Computed values

tetragonal TiMnIrRu in P4₂/mmc by DFT (r2SCAN) -> magnetic moment per atom 1.01 μ_B/atom
monoclinic Li₂TlCrF₆ in C2/c by r²SCAN+SOC -> E_MCA 0.015 meV per magnetic atom, spin contribution to the magnetization 0.27 T
monoclinic Cs₂Y₂ZrS₆ in C2/m by r²SCAN+SOC -> r2SCAN band gap with spin-orbit coupling 2.24 eV
hexagonal EuCuP in P6₃/mmc by DFT (r2SCAN) (remark: metallic, and in good metals electrons carry most of the heat) -> Pugh ratio (K/G) 1.41, longitudinal speed of sound 4.70 km s⁻¹, shear wave velocity 2.84 km s⁻¹, average speed of sound 3.14 km s⁻¹, Debye temperature 347 K, amorphous limit of the lattice thermal conductivity 0.80 W/mK
trigonal LaSnSbO₆ in P312, holes by HSE06+SOC -> maximum power factor divided by relaxation time at 300 K 24 ×10¹⁰ W/(m K² s), maximum power factor divided by relaxation time at 600 K 30 ×10¹⁰ W/(m K² s), maximum power factor divided by relaxation time at 900 K 30 ×10¹⁰ W/(m K² s)
cubic Sr₃GaO in Pm-3m by DFT (LDA) -> minimum optical phonon frequency ω_min at the Γ point (imaginary modes negative) 71.41 cm^-1
BaSr3Cu4 in P3m1 by r²SCAN+rVV10 -> ρλ along the worst axis 26.9 ×10⁻¹⁶ Ω m²
Cu2AlS3 in Imm2 by DFT (r2SCAN) -> phonon energy ħω below which 50% of the resistivity ρ(77 K) arises 11 meV
LaPd2As2 in I4/mmm by DFT (r2SCAN) -> spectral width of the indefinite-permittivity range 0.00 eV, interband ε_2 averaged over 800–2500 nm 27
WP2 in Cmc21 by r²SCAN+SOC (remark: The undoped crystal's own electrons and holes change the coefficient by 10 μV/K or more up to 10²¹ per cm³ at 300 K, up to 10²¹ at 600 K and up to 10²¹ at 900 K, and the second set's often at heavier doping and lower temperature too. Those values hang on the overlap, and on giving electrons and holes the same relaxation time. r2SCAN can close a real gap. HSE06 gives these bands no gap) -> σ_cc/τ at zero doping and T = 300 K 140 ×10¹⁸ per Ω m s, σ_cc/τ at zero doping and T = 600 K 140 ×10¹⁸ per Ω m s, σ_cc/τ at zero doping and T = 900 K 140 ×10¹⁸ per Ω m s
rhombohedral ordered GaTe₀.₅Se₀.₅ in R3m by evGW@r²SCAN -> calculated band gap 1.54 eV [measured: GaTe0.5Se0.5 (alloy, monoclinic, C2/m): band gap 1.8 eV (nanostructure, photoluminescence)]
FrAl(NH2)4 in P4/n by r²SCAN+rVV10 -> calculated band gap 3.70 eV
Ti₂InN MAX phase by anisotropic Eliashberg theory in PBEsol -> superconducting transition temperature from anisotropic Eliashberg theory 1.3 K [measured: superconducting temperature 7.3 K (Cr2AlC type, polycrystal, resistivity)]
Hf₂Ga on top of 3C-SiC(001) by r²SCAN with HSE06 band edges (remark: this method failed its lab check) -> n-type barrier height 0.32 eV, p-type barrier height 1.91 eV
monoclinic CoGeO₃ in C2/c by r²SCAN+U -> calculated band gap 2.15 eV
rhombohedral BaNi₁₂B₆ in R-3m by DFT (r2SCAN) -> single-axis rms displacement u_rms (Ba, 0 K) 0.034 Å, single-axis rms displacement u_rms (Ni, 0 K) 0.039 Å, single-axis rms displacement u_rms (B, 0 K) 0.060 Å
tetragonal CaRuO₄ in I4₁/amd, ruthenium-site iridium, 1-in-8 replacement by DFT (r2SCAN) -> total spin magnetic moment of the cell 1 Bohr magnetons, maximum local spin moment 0.890 Bohr magnetons
monoclinic MoOF₃ in Cm by r²SCAN+U+rVV10 -> calculated direct band gap 1.44 eV
tetragonal LaYO₂I₂ in P4mm by r²SCAN+rVV10 -> electron band mass 1.10 m0
tetragonal Ca₂Au₃Zn₄Sn in P-4m2 by DFT (r2SCAN) -> spectral width of the indefinite-permittivity range 0.00 eV, interband ε_2 averaged over 800–2500 nm 38
orthorhombic Na₂CdCl₄ in Pbam by DFT (r2SCAN) -> energy above the convex hull 5 meV/atom, atomization energy per atom 2.99 eV atom⁻¹, density ρ 3.02 g cm⁻³
rhombohedral IrPd₂Sn₄ in R-3m by DFT (r2SCAN) -> calculated band gap 0.00 eV
orthorhombic Pt₂SnBi in Pmmn by PET-OMAD-S (machine-learned potential) -> formation energy -0.42 eV atom⁻¹
cubic Sr₂MgTaO₆ in Fm-3m by DFT (r2SCAN) -> average Bader charge of Sr 1.64 e, average Bader charge of Mg 1.76 e, average Bader charge of Ta 2.98 e, average Bader charge of O -1.34 e